Values from experiment

composition, source, volume of the unit cell [Å³]
"C5H9ONS (P21/c, Z = 4, 213 K, diffraction)", experimental, 701
"BaFe12O19 (P63/mmc, Z = 2)", experimental, 698
"Ru (hcp, P63/mmc, 2 atoms per cell, 293 K)", experimental, 27
"SiAs2 (Pa-3, Z = 4, diffraction)", experimental, 218
"ZnPSe3 (R-3, hexagonal axes, 30 atoms per cell, 295 K, powder X-ray diffraction)", experimental, 682
"UO2 (fluorite, Fm-3m, Z = 4)", experimental, 164
"Cu3Au (Pm-3m, Z = 1, diffraction)", experimental, 53
"Rb2ReF6 (trigonal, P-3m1, Z = 1)", experimental, 149
"H10C5N2O2 (P-4n2, Z = 4, 130 K, diffraction)", experimental, 704
"AmO2 (fluorite, Fm-3m, 12 atoms per cell)", experimental, 156
"La (P63/mmc, 4 atoms per cell, diffraction)", experimental, 150
"PbTiO3 (tetragonal perovskite, P4mm, 5 atoms per cell)", experimental, 63
"Eu2CuO4 (I4/mmm, Z = 2, X-ray powder diffraction)", experimental, 181
"AuZn (β, CsCl type, Pm-3m, Z = 1)", experimental, 31
"Be13U (NaZn13 type, Fm-3c, 112 atoms per cell)", experimental, 1090
"Ba4Ru3O10 (Cmce, 68 atoms per cell, single crystal, 295 K, single-crystal X-ray diffraction)", experimental, 1000